Computed values

## GdYBr6 (space group C2)
r2SCAN+rVV10 results
calculated smallest direct gap: 3.49 eV

## Pd3Cd2In2 (space group R-3m)
r2SCAN results
average net Bader charge per Pd atom: -0.61 e
average net Bader charge per Cd atom: 0.31 e
average net Bader charge per In atom: 0.61 e

## CaB4S7 (space group #31), S_B, site 4b at 0.12 0.67 0.37
r2SCAN with HSE06 band edges results
remark: further charges may be stable
(0/1−) charge transition level above the VBM: 1.65 eV
(0/1−) charge transition level below the CBM: 2.13 eV
(1−/3−) charge transition level above the VBM: 2.96 eV
(1−/3−) charge transition level below the CBM: 0.81 eV

## BeHg3Te4 (space group #121)
r2SCAN+SOC results
E_form: -0.27 eV/atom

## Li10N3Br (space group #187)
r2SCAN results
E_form: -0.64 eV/atom

## Rb3VO(CO3)(O2)2 (space group #8), hole transport
HSE06 + spin-orbit coupling results
remark: The holes are so heavy that they may hop rather than move in bands, which the calculation assumes
maximum S²σ/τ at 300 K: 2.5 ×10¹⁰ W/(m K² s)
maximum S²σ/τ at 600 K: 1.5 ×10¹⁰ W/(m K² s)
maximum S²σ/τ at 900 K: 1.2 ×10¹⁰ W/(m K² s)

## NbP2 (space group #12)
SCAN+rVV10 results
volume: 15.9 Å³/atom

## MnP-type IrSi (space group #62), (100) face, terminated by a half-occupied layer of Ir over Si
r2SCAN results
WF: 4.12 eV
observed: IrSi (Pnma): work function 5.08 eV (photoemission in UHV)

## Nb3W (space group #225), (211) face
r2SCAN results
WF: 3.82 eV

## Cs2CePmS4 (space group #10)
r2SCAN+rVV10 results
hole mass along the b-axis: 22 m_e

## Hf3Ti2As3 (space group #193)
r2SCAN results
density of states at the Fermi level with spin-orbit coupling: 0.80 per eV per atom

## Ba3Zn2Si2 (space group C2/m)
r2SCAN results
11 component of the elastic stiffness tensor in Voigt notation: 35.9 GPa
12 component of the elastic stiffness tensor in Voigt notation: 22.0 GPa
13 component of the elastic stiffness tensor in Voigt notation: 23.9 GPa
22 component of the elastic stiffness tensor in Voigt notation: 46.7 GPa
23 component of the elastic stiffness tensor in Voigt notation: 18.3 GPa
33 component of the elastic stiffness tensor in Voigt notation: 55.6 GPa